Simulation summary

At the r2SCAN+rVV10 with independent particles and HSE06's gap, where absorption reaches 1 per μm level, Ga4SnSe7 (Pc) (on the r2SCAN+rVV10 structure) (remark: by direct transitions alone, 0.18 eV above the indirect gap) shows a theoretical optical energy gap of 2.79 eV. Experimentally, it has a band gap of 2.55 eV (monoclinic, single crystal). According to G0W0 and the Bethe-Salpeter equation, for the lowest exciton, which may be dark or indirect, SmScO3 (Pnma) (structure from r2SCAN relaxation) (remark: 4f levels left out) has a theoretical optical energy gap of 6.33 eV. Measurements on SmScO3 (Pnma) find a band gap of 5.55 eV (film, ellipsometry).